Calculations on BiNiF6 in P312 with hybrid DFT (HSE06) yield a theoretical least direct gap of 1.37 eV. Measurements on BaGa2SiS6 (alloy, R3) find a band gap of 3.75 eV. Measurements on BaGa2SiS6 (trigonal, R3) find a band gap of 3.75 eV. Calculations on BaGa2SiS6 in P1 with hybrid DFT (HSE06) yield a theoretical least direct gap of 3.97 eV and a theoretical band gap with spin-orbit coupling of 3.84 eV. With hybrid DFT (HSE06), we obtain for Tl2AgFeF6 in R-3 a theoretical least direct gap of 3.60 eV and a theoretical band gap with spin-orbit coupling of 3.54 eV. With hybrid DFT (HSE06), we obtain for garnet-type Ca3In2Si3O12 a theoretical least direct gap of 5.66 eV. In the lab, Mg2SnS4 (orthorhombic, Pnma) shows a band gap of 2.05 eV (approximate). Calculations on Mg2SnS4 in I-42d with hybrid DFT (HSE06) yield a theoretical least direct gap of 2.83 eV and a theoretical band gap with spin-orbit coupling of 2.83 eV. With hybrid DFT (HSE06), we obtain for SrBeUN3 in P2_1/m a theoretical least direct gap of 2.76 eV. Calculations on benjaminite Ag3Bi7S12 with hybrid DFT (HSE06) yield a theoretical least direct gap of 1.18 eV, a theoretical band gap with spin-orbit coupling of 0.64 eV and a theoretical least direct gap with spin-orbit coupling of 0.64 eV. Measurements on SiO2 (P42/mnm) find an optical gap of 8.75 eV (single crystal, 290 K, optical absorption threshold). With DFT (r2SCAN), we obtain for alpha-quartz SiO2 in P3_121 a theoretical least direct gap of 6.89 eV. With PBE0, we obtain for CsCu2I3 in Cmcm a theoretical least direct gap of 4.16 eV. With hybrid DFT (HSE06), we obtain for C14H20Br2O2 in P2_1/c a theoretical least direct gap of 4.33 eV and a theoretical band gap with spin-orbit coupling of 4.26 eV.